Computed values

| crystal | symmetry | system | theory | remark | largest spin moment on one atom [μB] | measured |
|---|---|---|---|---|---|---|
| Cr2InTaO6 | R3, No. 146 | - | HISS | doubtful: differences from other cells or methods may come from unequal k-meshes, smearings or other settings | 3.968 | - |
| MnRe2O8 | P-3m1, No. 164 | - | rVV10 | not the ground state | 4.148 | - |
| BaIrPtO6 | P312, No. 149 | +1% biaxial strain in (0001), no Poisson relaxation | r2SCAN+rVV10 | - | 1.374 | - |
| La2Mn2O5 | Pbam | - | PBEsol | - | 2.935 | - |
| Ra2LaOsO6 | Fm-3m, No. 225 | - | HSE06 | - | 2.223 | - |
| CsLiCu2Br4 | I222, No. 23 | V_{Cu}^0 center, 32-atom host supercell | PBEsol | - | 0.345 | - |
| V2MnCo9 | P4/mmm | - | LDA (VWN) | doubtful: the run may have ended in a false, metastable or unconverged electronic or spin state | 0.000 | - |
| Co2PtSiO4 | Fmm2, No. 42 | - | OFR2 | - | 2.494 | - |
| MnGe2O5 | P-1, No. 2 | at the lattice parameters of HgGe2O5 | PBEsol | - | 4.468 | - |
| Ag2Cr3TaS8 | R-3m, No. 166 | - | TASK | - | 3.357 | - |
| RbFeSe2 | C2/c, No. 15 | - | r2SCAN | - | 3.252 | ordered moment = 2.66 μB (for Fe, by neutron diffraction) |
| LaRu2FeO6 | R3, No. 146 | -2.4% isotropic strain within the (0001) plane | HSE06 | doubtful | 4.112 | - |